Computed values

formula; symmetry; functional; remark; ratio of bulk modulus to shear modulus; longitudinal sound velocity vL [km s⁻¹]; shear wave velocity [km s⁻¹]; vm [km s⁻¹]; θD [K]; κph,min [W/(m K)]; experiment
TlBiTe2; R-3m; r2SCAN+rVV10; -; 1.71; 2.79; 1.60; 1.78; 162; 0.31; -
Rh3Bi2S2; C2/m; r2SCAN; metallic, and in good metals electrons carry most of the heat; 2.48; 3.40; 1.74; 1.95; 213; 0.52; Debye temperature 209 K (low-temperature threefold monoclinic superstructure, single crystal, calorimetric, low-temperature specific heat)
AgRhSnS4; Imma; r2SCAN; -; 2.54; 4.98; 2.53; 2.84; 310; 0.75; -
Sc2ZrSe4; #12; r2SCAN; metallic, and in good metals electrons carry most of the heat; 1.77; 4.83; 2.74; 3.05; 318; 0.70; -
La5Au; #123; r2SCAN; metallic, and in good metals electrons carry most of the heat; 1.92; 2.82; 1.56; 1.74; 159; 0.31; -
Au2InSn2; #11; r2SCAN; metallic, and in good metals electrons carry most of the heat; 4.96; 2.78; 1.11; 1.25; 130; 0.34; -
La2Ir3CuSi4; #115; r2SCAN; metallic, and in good metals electrons carry most of the heat; 3.38; 4.76; 2.19; 2.47; 282; 0.75; -
Fe2F5·2H2O; #15; r2SCAN+U; -; 2.05; 5.69; 3.09; 3.45; 471; 1.4; -